First-principles data

Compound, Symmetry, Case, experiment, Method, Volume [Å³ per atom]
LaAgSb, P-6m2, -, -, PBEsol, 26
niobium aluminum carbide (Nb3Al3C), "Fd-3m, cubic", -, -, r2SCAN, 15
potassium lithium ruthenium fluoride (K3Li2RuF9), "P-3m1, trigonal", -, -, r2SCAN, 13
sodium thallium ruthenium fluoride (NaTl2RuF6), "Fm-3m, cubic", -, -, r2SCAN, 15
CoPdPt2, R-3m, -, -, r2SCAN, 14
Tl2BiP2S7, "C2/c, monoclinic", -, "volume = 25.30 Å³/atom (175 K, diffraction)", rev-vdW-DF2, 26
YNiZn4, P-6m2, -, -, r2SCAN, 16
Hf2NiSi2, P4/mbm, -, -, r2SCAN, 16
intermetallic MgIr2Al, "Fm-3m, cubic", -, -, r2SCAN, 14
intermetallic AuPd4In, "P3m1, trigonal", -, -, PBEsol, 16
TiPoO4, P21212, -, -, r²SCANh, 12
titanium manganese germanide (Ti7MnGe4), "C2/m, monoclinic", "(001) biaxial strain, ε = +1.6%", -, r2SCAN, 16
intermetallic Sc3Pd2Cu, "P-3m1, trigonal", -, -, r²SCAN+rVV10, 17
lutetium cobalt carbide (LuCoC2), "Amm2, orthorhombic", -, -, r²SCANh, 11
Sc4SiPSe2, P2/m, -, -, r2SCAN, 20
lanthanum scandium sulfide (LaSc4S6), "Cmcm, orthorhombic", -, -, r2SCAN, 20